Calculations on SnV6O12 (R-3) with r2SCAN+U yield a V spin moment magnitude (with SOC) of 1.36 μ_B and a net μ_spin (SOC) of 10.00 μB per formula unit.

With r2SCAN with HSE06's shift, we obtain for a-Si0.71Sr0.29O0.541N0.779 (remark: a learned potential made the glass) a calculated Tauc-plot optical bandgap of 4.463 eV and a n (λ = 633 nm) of 1.856.

Calculations on CdGaSbTe (R3m, #160) (temperature: 300) with DFT-HSE06 yield a κ_ph at 300 K along the most thermally conductive direction, from the BTE at the HSE06 level of 8.57 W/(m·K), a mean lattice contribution to the thermal conductivity at 300 K with all elements monoisotopic (Boltzmann equation, HSE06) of 8.19 W/(m·K), a relative contribution of four-phonon processes to the scattering of heat-carrying modes at 300 K, from the Boltzmann transport equation with HSE06 of 18.8 %, a mean free path above which phonons carry half of the heat at 300 K (Boltzmann transport, HSE06) of 65.4 nm, a lattice thermal conductivity along the a axis at 300 K from the Boltzmann transport equation with HSE06 of 8.57 W/(m·K) and a κ_ph,b (300 K, HSE06 BTE) of 8.57 W/(m·K).

With r2SCAN+rVV10 with HSE06 band edges, we obtain for O vacancy in PdGeO4 (C2/m) (site 4i at 0.11 0 0.38, in equilibrium with the phases into which the crystal would decompose) (remark: further charges may be stable) a formation energy E_f of the defect with charge +2 for a Fermi level at the top of the valence band of -0.01 eV, a formation energy E_f of the defect with charge +1 for a Fermi level at the top of the valence band of 0.58 eV and a formation energy E_f of the defect with charge 0 for a Fermi level at the top of the valence band of 2.50 eV.

With r2SCAN+U shifted to the HSE06 gap, we obtain for Mn3Cr2Ti(PO4)6 (P1, #1) a calculated onset energy in excess of the band gap E_g of 0.03 eV, an E_onset (direct absorption, α = 10/μm) of 2.76 eV, a coefficient of direct absorption for 589 nm light of 0.030 per μm and a η_max of an ideal 0.5 μm thick solar cell (direct transitions only) of 25.9 %.

Calculations on holes in the valence band of Sr3Zn2P4 (C2/m, #12) with r2SCAN + spin-orbit coupling (remark: The undoped crystal's own electrons and holes change the coefficient by 10 μV/K or more up to 10²⁰ per cm³ at 300 K, up to 10²⁰ at 600 K and up to 10²⁰ at 900 K, and the second set's often at heavier doping and lower temperature too. Those values, of which some even have their sign reversed, hang on the overlap, and on giving electrons and holes the same relaxation time. r2SCAN can close a real gap. HSE06 gives these bands a gap of 0.26 eV) yield a (PF/τ)_max (300 K) of 3.2 ×10¹⁰ W/(m K² s), a (PF/τ)_max (600 K) of 6.4 ×10¹⁰ W/(m K² s) and a (PF/τ)_max (900 K) of 8.5 ×10¹⁰ W/(m K² s).

With DFT-r2SCAN, we obtain for Ag6MnGeS8 (F-43m, #216) an average net Bader charge per Ag atom of 0.49 e, an average net Bader charge per Mn atom of 1.22 e, an average net Bader charge per Ge atom of 1.43 e and an average net Bader charge per S atom of -0.70 e.

Calculations on La2OTe2 (Ibam) with r2SCAN+rVV10 yield an energy above hull (E_hull) of 45 meV atom⁻¹, an energy of cohesion of 5.83 eV per atom, a volumetric mass density of 6.50 g/cm³ and an energy of formation including the spin-orbit interaction of -2.564 eV per atom.

With B3LYP, we obtain for Nb5Si3 (pentaniobium trisilicide) (I4/mcm, #140) a heat of formation of -0.63 eV per atom. In the lab, it shows a formation enthalpy of -116 kcal/mol (298 K).

Calculations on a copper-on-gallium antisite defect in La2CuGaSe5 (Cmc2_1, #36) with DFT-HSE06 (remark: further charges may be stable) yield a trap level E_t − E_v (1-/2-) of 0.73 eV and a trap depth E_c − E_t (1-/2-) of 0.67 eV.

Calculations on MgTaCo2 (P4/mmm, #123) (biaxially strained by +1.6% in the (001) plane, cell otherwise fixed) with DFT-PBEsol yield a lowest zone-center optical phonon frequency (negative if imaginary) of 138.5 cm^-1.

With DFT-r2SCAN, we obtain for ZrRhIr2 (P4/mmm, #123) a ρλ along the worst axis of 9.24 ×10⁻¹⁶ Ω m².

With DFT-PBEsol, we obtain for RhSn2 (I4/mcm) a unit-cell parameter a of 6.402 Å, a lattice parameter c of 5.673 Å, a volumetric mass density of 9.723 g/cm³, a mean distance to the closest neighbouring atom of 2.786 Å and an average nearest-neighbor distance around Sn (CN = 15) of 3.215 Å. Measurements on RhSn2 (I4/mcm) find a = 6.398, c = 5.643 Å (diffraction). Measurements on RhSn2 (CoGe2 type) find a density of 9.39 g/cm³ (low-temperature form).

With DFT-r2SCAN, we obtain for Sr2InIrO6 (Fm-3m, #225) a calculated band gap of the insulating spin channel of 1.59 eV.

With DFT (LDA), we obtain for BaSb2Te4 (R-3m, #166) (remark: doubtful: the gap is so narrow that the bands may be inverted) a directional harmonic mean hole mass ⟨1/m_h*⟩⁻¹ of 0.233 m₀.

With DD-RSH-CAM, we obtain for interstitial Li in LiScO2 (I41/amd) (remark: further charges may be stable) a trap level E_t − E_v (1+/0) of 7.06 eV and a trap depth E_c − E_t (1+/0) of 0.40 eV.

With r2SCAN+rVV10, we obtain for CsGdTe4 (P4/nbm, #125) a Gd spin moment magnitude (with SOC) of 7.04 μ_B.

With DFT-r2SCAN, we obtain for ScS (scandium monosulfide) (P6_3/mmc, #194) a magnetic moment of 0.00 μ_B/atom.

With DFT-r2SCAN, we obtain for iridium-193 Mössbauer spectra of W5RuIr4 (P4/mmm, #123) a mean isomer shift δ with respect to metallic iridium of 0.76 mm/s.

With DFT-r2SCAN, we obtain for BaSn(PO4)2 (P-3, #147) (absolute temperature 300 K) a κ_L along a in a single 100 nm grain of 2.3 W/(m·K), an intragrain lattice thermal conductivity along b for a grain size of 100 nm of 2.3 W/(m·K) and a lattice thermal conductivity along the c axis within a single 100 nm grain of 1.2 W/(m·K).

Calculations on Li2SnO3 (lithium stannate) (Cmmm, #65) (uniaxial strain ε = +2.4% along [100]) with PET-OMat-S (machine-learned potential) yield a lowest zone-center optical phonon frequency (negative if imaginary) of 201.8 cm^-1.

With DFT-r2SCAN, we obtain for Ta3Nb3Ir2 (Pmm2, #25) a stiffness matrix element C44 of 93.3 GPa, a stiffness matrix element C55 of 97.3 GPa and a stiffness matrix element C66 of 95.5 GPa.

With r2SCAN+U, we obtain for AcMo3(BO3)4 (R32, #155) an average net Bader charge per Ac atom of 2.38 e, an average net Bader charge per Mo atom of 2.06 e, an average net Bader charge per B atom of 2.42 e and an average net Bader charge per O atom of -1.52 e.

Calculations on PbZrSiO5 (C2/c) with DFT-r2SCAN yield a calculated spin-orbit-corrected direct band-gap energy of 3.70 eV.

Calculations on SrNi2P (R-3m, #166) with DFT-r2SCAN yield a volume of 17.3 Å³ per atom.

Calculations on Ni4Rh3 (I4/mmm, #139) with r2SCAN + spin-orbit coupling yield a spin magnetization μ₀M of 0.83 T.

With r2SCAN+rVV10, we obtain for C10H14B2Cl4MnN2O4 (P-1) a N 2p PDOS per atom integrated over occupied states of 2.8, a nitrogen 2p band centre (filled states only, valence band top at zero) of -7.48 eV, a H 1s PDOS per atom integrated over occupied states of 0.5, a hydrogen 1s band centre (filled states only, valence band top at zero) of -7.62 eV, a Mn 3d PDOS per atom integrated over occupied states of 5.2 and a manganese 3d band centre (filled states only, valence band top at zero) of -1.93 eV.

Calculations on NiCuAu6In (P1, #1) with DFT-r2SCAN yield a volumetric mass density of 15.88 g/cm³, an energy relative to the most stable decomposition products of 56 meV atom⁻¹, an energy of cohesion of 3.52 eV per atom and a D(E_F) of 0.32 per eV per atom.

Calculations on KNa4Cl5 (R-3m, #166) with r2SCAN+rVV10 yield a volume of 23.1 Å³ per atom.

With DFT-HSE06, we obtain for RbSiSe3 (P-1, #2) a calculated direct gap E_g^dir of 2.55 eV and a calculated band gap in the presence of spin-orbit coupling of 2.35 eV.

Calculations on Sr3Ga3Ge2SbO14 (P321) with DFT-r2SCAN yield a F_vib(50 K) of 68 meV atom⁻¹, a F_vib(100 K) of 66 meV atom⁻¹, a F_vib(200 K) of 55 meV atom⁻¹, a F_vib(298 K) of 38 meV atom⁻¹, a F_vib(600 K) of -53 meV atom⁻¹ and a F_vib(1000 K) of -227 meV atom⁻¹.

With r2SCAN+rVV10, we obtain for C4H14I6N2Pb (P2_1/c, #14) an energy above hull (E_hull) of 78 meV atom⁻¹, an energy of cohesion of 3.45 eV per atom, a volumetric mass density of 3.74 g/cm³ and an energy of formation including the spin-orbit interaction of -0.288 eV per atom.